compound  symmetry  method  remark  Cp at 300 K (PBEsol) [J/(mol K)]  observed
IrMo3  Pm-3n, #223  PBEsol, quasi-harmonic to first order, at constant pressure, with the electrons' part, if any  -  99.6  -
Fe3Ni2  I4/mmm, #139  PBEsol, quasi-harmonic to first order, at constant pressure, with the electrons' part, if any  -  118.0  -
InNi3  P63/mmc, #194  PBEsol, quasi-harmonic to first order, at constant pressure, with the electrons' part, if any  -  99.2  -
LiO2Ti  I41/amd, #141  PBEsol, quasi-harmonic to first order, at constant pressure, with the electrons' part, if any  -  77.6  -
B4Co5Mg2  Fmmm, #69  PBEsol, quasi-harmonic to first order, at constant pressure, with the electrons' part, if any  -  221  -
BeLi6O4  P63mc, #186  PBEsol, quasi-harmonic to first order, at constant pressure, with the electrons' part, if any  -  197  -
cobalt(IV) oxide (CoO2)  Pnnm, #58  PBEsol, quasi-harmonic to first order, at constant pressure, with the electrons' part, if any  -  52.5  -
antifluorite dimagnesium silicide (Mg2Si)  -  PBEsol, quasi-harmonic to first order, at constant pressure, with the electrons' part, if any  -  69.0  heat capacity 68.01 J/(mol K) (300 K)
O4SbSc  I-4m2, #119  PBEsol, quasi-harmonic to first order, at constant pressure, with the electrons' part, if any  -  112.2  -
B2CoMn  Pmn21, #31  PBEsol, quasi-harmonic to first order, at constant pressure, with the electrons' part, if any  -  74.0  -
CaC2-type lanthanum carbide (LaC2)  -  PBEsol, quasi-harmonic to first order, at constant pressure, with the electrons' part, if any  -  60.0  -
Mn2TiSi  Fm-3m  PBEsol, quasi-harmonic to first order, at constant pressure, with the electrons' part, if any  -  90.4  -
BaZnSbF  P4/nmm  PBEsol, quasi-harmonic to first order, at constant pressure, with the electrons' part, if any  -  98.4  -
SrZn2O3  Cmc21  PBEsol, quasi-harmonic to first order, at constant pressure, with the electrons' part, if any  -  126.0  -
rhenium dinitride (ReN2)  P21/c, #14  PBEsol, quasi-harmonic to first order, at constant pressure, with the electrons' part, if any  -  46.2  -
GaSc  Cmcm, #63  PBEsol, quasi-harmonic to first order, at constant pressure, with the electrons' part, if any  -  49.0  -
manganese distannide (MnSn2)  I4/mcm, #140  PBEsol, quasi-harmonic to first order, at constant pressure, with the electrons' part, if any  relaxed again to a volume 10% smaller than its try's  75.6  -
NpPd7  Fm-3m  PBEsol, quasi-harmonic to first order, at constant pressure, with the electrons' part, if any  -  208.0  -
CGa2Mn6  P4/mmm, #123  PBEsol, quasi-harmonic to first order, at constant pressure, with the electrons' part, if any  relaxed again to a c axis 7% shorter than its try's  204.3  -
UCoC2  P4/nmm  PBEsol, quasi-harmonic to first order, at constant pressure, with the electrons' part, if any  -  80.0  -